Compound	experimental value	Theory	Relative width of the superconducting gap distribution [%]	London penetration length [nm]	Coherence length in the superconducting state [nm]	Electronic heat capacity coefficient renormalised by electron-phonon coupling [mJ/(K² mol of formula units)]	Spin-summed density of states at the Fermi energy [per eV per atom]	Intraband plasma frequency Ω<sub>p</sub> [eV]
α-thorium	Sommerfeld coefficient = 4.28 mJ/(mol K²) (low-temperature heat capacity)	r2SCAN	33	35	380	4.6	1.20	7.3
fcc lead	Sommerfeld coefficient = 2.98 mJ/(mol K²) (calorimetry), plasma energy = 7.36 eV (from a Drude fit to permittivity)	PBEsol with spin–orbit coupling	18	36	86	3.2	0.53	8.8